Calculated properties

PET-OMAD-S (machine-learned potential) predicts that AlBP2 (No. 115) has a linear CTE α_avg (300 K) of 4.283 ppm/°C, a Grüneisen coefficient at a temperature of 300 K of 0.716, a Cp at 300 K of 74.88 J/(mol K) and a S(298.15 K) of 66.52 J/(mol K). GGA-PBE gives Ag (Fm-3m) a linear CTE α_avg (300 K) of 21.29 ppm/°C, a Grüneisen coefficient at a temperature of 300 K of 2.531, a Cp at 300 K of 25.78 J/(mol K) and a S(298.15 K) of 44.31 J/(mol K). When Ag (Fm-3m) is measured, the linear thermal expansion coefficient is 19.6 10⁻⁶/K (298 to 373 K), the Grüneisen parameter is 2.34 (298 K, from compiled expansion), the heat capacity is 24.8 J/(mol K) (300 K) and the standard entropy is 42.6 J/(mol K) (298.15 K, evaluated compilation). GGA-PBEsol gives Na4H3Cl (No. 221) (remark: doubtful) a linear CTE α_avg (300 K) of 50.43 ppm/°C, a Grüneisen coefficient at a temperature of 300 K of 1.890, a Cp at 300 K of 174.96 J/(mol K) and a S(298.15 K) of 220.32 J/(mol K). PET-OMAD-S (machine-learned potential) gives Ga4P3N (No. 215) a linear CTE α_avg (300 K) of 4.836 ppm/°C, a Grüneisen coefficient at a temperature of 300 K of 0.689, a Cp at 300 K of 170.40 J/(mol K) and a S(298.15 K) of 196.80 J/(mol K). GGA-PBEsol predicts that hexagonal TaB2 has a linear CTE α_avg (300 K) of 6.025 ppm/°C, a Grüneisen coefficient at a temperature of 300 K of 1.888, a Cp at 300 K of 50.28 J/(mol K) and a S(298.15 K) of 47.40 J/(mol K). When it is measured, the linear thermal expansion coefficient is 7.9 10⁻⁶/K (mean coefficient, dilatometry), the heat capacity is 48.12 J/(mol K) (298.15 K) and the standard entropy is 44.4 J/(mol K) (298 K). GGA-PBEsol gives TiMgB4 (No. 47) a linear CTE α_avg (300 K) of 6.260 ppm/°C, a Grüneisen coefficient at a temperature of 300 K of 1.294, a Cp at 300 K of 93.54 J/(mol K) and a S(298.15 K) of 62.64 J/(mol K). GGA-PBEsol predicts that rock-salt SrO (Fm-3m) has a linear CTE α_avg (300 K) of 12.82 ppm/°C, a Grüneisen coefficient at a temperature of 300 K of 1.640, a Cp at 300 K of 45.76 J/(mol K) and a S(298.15 K) of 54.84 J/(mol K). In the lab, it shows a linear thermal expansion coefficient of 13.7 10⁻⁶/K (295 K, compiled room-temperature measurements), a Grüneisen parameter of 1.694 (rock salt, 298 K, thermodynamic, from expansion, bulk modulus and heat capacity), a heat capacity of 45 J/(mol K) (298.15 K, evaluated compilation) and a standard entropy of 54.4 J/(mol K) (298 K). GGA-PBEsol gives PbCa (No. 123) a linear CTE α_avg (300 K) of 24.22 ppm/°C, a Grüneisen coefficient at a temperature of 300 K of 1.903, a Cp at 300 K of 51.34 J/(mol K) and a S(298.15 K) of 94.50 J/(mol K). In the lab, it shows a standard entropy of 80.8 J/(mol K) (298 K). GGA-PBEsol predicts that face-centered cubic Pt has a linear CTE α_avg (300 K) of 8.251 ppm/°C, a Grüneisen coefficient at a temperature of 300 K of 2.571, a Cp at 300 K of 25.78 J/(mol K) and a S(298.15 K) of 40.67 J/(mol K). Experiment gives it a linear thermal expansion coefficient of 9 10⁻⁶/K (at STP), a Grüneisen parameter of 2.54 (fcc), a heat capacity of 25.9 J/(mol K) (fcc, 293 K) and a standard entropy of 9.95 cal/(mol K) (Ag type (fcc), 298 K). PET-OMAD-S (machine-learned potential) gives rock-salt PbTe (Fm-3m) a linear CTE α_avg (300 K) of 29.11 ppm/°C, a Grüneisen coefficient at a temperature of 300 K of 2.796, a Cp at 300 K of 53.00 J/(mol K) and a S(298.15 K) of 110.74 J/(mol K). Measurements on PbTe (Fm-3m) find a linear thermal expansion coefficient of 19.8 10⁻⁶/K (300 K), a Grüneisen parameter of 2.03 (rocksalt, temperature-independent value, diffraction), a heat capacity of 50.7 J/(mol K) (NaCl type, 300 K) and a standard entropy of 110 J/(mol K) (298.15 K, evaluated compilation). GGA-PBEsol predicts that fcc Sr has a linear CTE α_avg (300 K) of 21.44 ppm/°C, a Grüneisen coefficient at a temperature of 300 K of 1.017, a Cp at 300 K of 25.16 J/(mol K) and a S(298.15 K) of 52.65 J/(mol K). Measurements on it find a linear thermal expansion coefficient of 23 10⁻⁶/K (fcc, 293 K), a Grüneisen parameter of 0.9, a heat capacity of 26.4 J/(mol K) (fcc) and a standard entropy of 55 J/(mol K) (298 K). GGA-PBEsol predicts that B2 AlCo (No. 221) has a linear CTE α_avg (300 K) of 9.070 ppm/°C, a Grüneisen coefficient at a temperature of 300 K of 1.666, a Cp at 300 K of 43.84 J/(mol K) and a S(298.15 K) of 42.00 J/(mol K). In the lab, it shows a standard entropy of 54.4 J/(mol K) (cubic, 298 K).